Simulation summary

Q: What does r2SCAN+U give for K3Np2O5F2 in Cmcm?
A: The mean atomic volume is 17.5 Å³ per atom.

Q: What does r²SCAN give for the Au-Sn compound AuSn in Fddd?
A: The D(EF) is 0.46 per eV per atom.

Task: estimate the r2SCAN+rVV10 result for the scandium telluride Sc2Te3 in C2/c.
Answer: B/G 1.47, compressional wave velocity 3.99 km/s, transverse wave speed cT 2.38 km/s, average elastic wave velocity vm 2.64 km/s, Debye temperature θD 254 K and amorphous limit of the lattice thermal conductivity 0.51 W/(m K)

Task: estimate the r²SCAN result for Y6As2PS3 in C2/m.
Answer: stiffness coefficient c46 -10.5 GPa

Q: What does r2SCAN shifted to the HSE06 gap with spin–orbit coupling give for ordered Ba0.5Ca0.5Te in I41/amd?
A: The static refractive index n(0) is 2.38, the electronic dielectric constant is 5.68, the n at 589 nm is 2.60, the long-wavelength birefringence is 0.005, the refractive-index anisotropy at 589 nm is 0.014 and the energy at which direct absorption first reaches 1 per micrometre is 2.56 eV.

Q: What does r2SCAN+U give for the actinium copper manganese oxide Ac2CuMnO6 in C2/m?
A: The d ln μ/d ln V of the magnetic moment μ is 0.33 and the modulus of hydrostatic compression is 168 GPa.

Task: estimate the TM result for PdS2 in Pnnm (+2.4% biaxial strain in the (100) plane).
Answer: mean atomic volume 17.8 Å³ per atom
In the lab, unstrained PdS2 (Pbca) shows a volume of 18.99 Å³/atom (diffraction).

Q: What does r2SCAN with spin–orbit coupling give for holes in rubidium aluminum oxide Rb3AlO3 in C2/m (remark: The holes are so heavy that they may hop rather than move in bands, which the calculation assumes)?
A: The largest ratio of power factor to scattering time at room temperature is 7.2 ×10¹⁰ W/(m K² s), the largest ratio of power factor to scattering time at 600 K is 7.5 ×10¹⁰ W/(m K² s) and the largest ratio of power factor to scattering time at 900 K is 7.0 ×10¹⁰ W/(m K² s).

Q: What does r²SCAN give for the (100) facet of VSbO4 in I41md (outermost layer O, subsurface VSbO2)?
A: The local magnetic moment of the topmost V atoms is 0.84 μ_B.

Task: estimate the r²SCAN result for the (110) surface of Sr3Al2P4 in C2/c (ending in Sr over P, from the bulk band edges).
Answer: surface ionization potential 3.30 eV

Task: estimate the WC result for a (10-10) film of iron boride FeB2 (about 10 Å thick).
Answer: magnetization M 0.09 μB/atom

Q: What does r²SCAN give for the Sc-In compound Sc2In in P-62m?
A: The saturation magnetic polarisation Js is 0.20 T and the spin polarization ratio at the Fermi level is 32 %.